DFT results

Experimentally, InAu3 (Pmmn) has a = 4.746, b = 5.864, c = 5.168 Å (X-ray diffraction, on the paper's own axes). ε-InAu$_3$ (-1% uniaxial strain along [001]) was studied in DFT (r2SCAN), where its unit cell dimension b equals 6.050 angstrom, its ρ$_{calc}$ equals 15.95 g/cm3, its average nearest-neighbour interatomic distance equals 2.913 angstrom, its min. Au–1NN distance equals 2.911 angstrom and its mean strain normal to the load axis equals 0.389 %.